Simulation summary

Task: estimate the DFT (LDA) result for HfSiC$_2$ (R3m, no. 160).
Answer: calculated band gap 1.15 eV

Q: What does r²SCAN+U+rVV10 give for K3CrCl5 (C2/c)?
A: The E$_{form}$ is -1.92 eV per atom.

Task: estimate the HSE06+D3 result for ZrPoTe$_2$Cl$_6$ (P2, no. 3).
Answer: calculated band gap 1.99 eV

Q: What does DFT-r2SCAN give for NH4In2I3 (P3m1)?
A: The average volume per atom is 23.4 Å³ per atom.

Q: What does r²SCAN+rVV10 give for TaV (Cmmm)?
A: The average volume per atom is 16.0 Å³ per atom.

Experiment gives Tl2PbHfSe4 (C2/c) a volume of 27.82 Å³/atom (296 K, diffraction).
Task: estimate the DFT-r2SCAN result for Tl$_2$PbHfSe$_4$ (C2/c, no. 15).
Answer: average volume per atom 28.7 Å³ per atom

Task: estimate the PET-OMat-S (machine-learned potential) result for the (110) B1 ScN surface (d$_{slab}$ = 7.9 Å).
Answer: surface formation energy 2.75 J m⁻²

Task: estimate the PET-OMAD-S (machine-learned potential) result for GaBP2 (P-4m2).
Answer: average volume per atom 15.4 Å³ per atom